Task: estimate the DFT-r2SCAN result for Sr₂CuTaO₆ (I4/m, No. 87).
Answer: net magnetization 0.0 μ_B/atom

Q: What does r2SCAN+rVV10 give for K₄SeBr₂ (R3̄m, No. 166)?
A: The enthalpy of formation is -1.6 eV atom⁻¹.

Task: estimate the DFT-r2SCAN result for Cs₂LiAlCl₆ (Fm3̄m, No. 225).
Answer: electronic dielectric constant 2.92

Q: What does DFT-PBEsol give for Ti3W3Al2 (R32)?
A: The C33 is 277.3 GPa, the C44 is 79.07 GPa, the isotropic Poisson ratio (VRH) is 0.332, the polycrystalline P-wave velocity is 5.234 km/s, the vt (polycrystal) is 2.627 km/s and the θD from elastic constants is 352.1 K.

Q: What does VASP (PBE+U) give for the Sr impurity in 400-nm-thick Ga₁₉In₁₇N₃₆ with a doping concentration of 1 × 10¹⁷ cm⁻³?
A: The level position in the gap, Et − E_VBM is 0.7518 eV, the log10(τ_SRH) is -9.17 s, the open-circuit voltage is 1.19 V and the log10 of the dark current per unit area is -15.1 A/cm².

Task: estimate the r2SCAN+rVV10 result for BiSbCl4 (P1).
Answer: mass density 4.50 g/cm3 and cohesive energy per atom 2.70 eV atom⁻¹

Task: estimate the r2SCAN+rVV10 result for WOSCl (C2).
Answer: mass density 5.80 g/cm3, ΔE vs. competing phases 14 meV per atom and cohesive energy per atom 5.36 eV atom⁻¹

Q: What does DFT-r2SCAN give for Ba₃SrSn₃Si (Imm2, No. 44)?
A: The mass density is 5.00 g/cm3, the ΔE vs. competing phases is 35 meV per atom, the cohesive energy per atom is 3.53 eV atom⁻¹ and the D(EF) is 0.25 per eV per atom.

Q: What does DFT-PBEsol give for AgAl (P3m1)?
A: The 300 K lattice-scattering resistivity in the basal plane is 8.832 μΩ-cm, the c-axis electron-phonon resistivity at 300 K is 9.421 μΩ-cm, the electron-phonon coupling constant λ is 0.426 and the electronic mean free path ℓ at 300 K is 14.79 nm.

Task: estimate the DFT-r2SCAN result for Ni₃Pd₅ (P4/mmm, No. 123).
Answer: enthalpy of formation 0.0 eV atom⁻¹

Q: What does r2SCAN+rVV10 give for LiYI₃ (P6₃22, No. 182)?
A: The mass density is 4.74 g/cm3, the ΔE vs. competing phases is 77 meV per atom, the cohesive energy per atom is 3.43 eV atom⁻¹ and the D(EF) is 0.34 per eV per atom.

Q: What does DFT-PBEsol give for vacancy-ordered double perovskite rubidium hexachlorostannate (at 0.5 GPa)?
A: The atomic volume is 27 Å^3/atom.
When Rb2SnCl6 (Fm-3m) at ambient pressure is measured, the volume is 28.94 Å³/atom (diffraction).

Q: What does rVV10 give for a 2D sheet of V₂MoO₈ (Cm, No. 8) (2 layers)?
A: The cleavage energy is 0.5 J/m^2.

Q: What does r2SCAN+rVV10 give for Rb₂CaSiS₄ (I4̄2m, No. 121)?
A: The net magnetization is 0.0 μ_B/atom.

Q: What does r2SCAN+rVV10 give for the PoOBr₂ (001) surface (P2₁/m, No. 11)?
A: The γ_surf is 0.1 J/m^2.

Q: What does DFT-PBE give for C15 LaRh₂?
A: The theoretical VBM–CBM gap is 0.0 eV.
Experimentally, it has a band gap of 0 eV (a metal, no gap).

Q: What does r2SCAN+U disordered spins give for CoNbI₆ (Pc, No. 7) (transition: Curie)?
A: The mean-field TC from the disordered local moment (DLM) state is 146 K.

Q: What does DFT-r2SCAN give for Cu₂TiGa (Fm3̄m, No. 225)?
A: The phonon-limited resistivity at 300 K along the most conductive direction (r2SCAN) is 18.04 μΩ-cm, the resistivity ratio of the least conductive to the most conductive direction at the r2SCAN level is 1, the resistivity due to phonon scattering at 77 K, calculated with Ziman's formula is 3.09 μΩ-cm, the temperature coefficient of resistivity (TCR) due to electron-phonon scattering at 300 K, calculated with r2SCAN is 0.36 % per K, the r2SCAN Drude scattering time τ at 300 K is 11.6 fs and the intraband plasma energy at the r2SCAN level is 4.85 eV.

Task: estimate the DFT-PBE result for D022 TaNi₃.
Answer: atomic volume 12 Å^3/atom
Experiment gives it a volume of 12.26 Å³/atom (diffraction).

Task: estimate the MACE-MPA-0 (machine-learned potential) result for K2SrC2O6 (R-3m).
Answer: lowest ω_opt(Γ) (< 0 if imaginary) 63.93 cm⁻¹

Task: estimate the PBE+D3(BJ) result for bcc sodium.
Answer: bulk modulus B 9 GPa
As measured, it has a bulk modulus of 6.3 GPa (299 K, direct isothermal compression).

Task: estimate the DFT (LDA) result for Li₂HI (P4/mmm, No. 123) (remark: doubtful: the cell and its end members may not have kept one structure).
Answer: E_mix (ref. LiH and LiI, both Fm3̄m) 310.4 meV per atom

Task: estimate the PET-OMat-S (machine-learned potential) result for KAlGe (P4/nmm).
Answer: enthalpy of formation -0.2 eV atom⁻¹

Task: estimate the WC result for the CoCu₂ (0001) surface (P3̄m1, No. 164) (19.0 Å film).
Answer: N(E) within ~0.2 eV of EF 0.862 states/eV per atom, spin polarization near the Fermi level -59.01 % and max. atomic spin moment ms 1.627 μ_B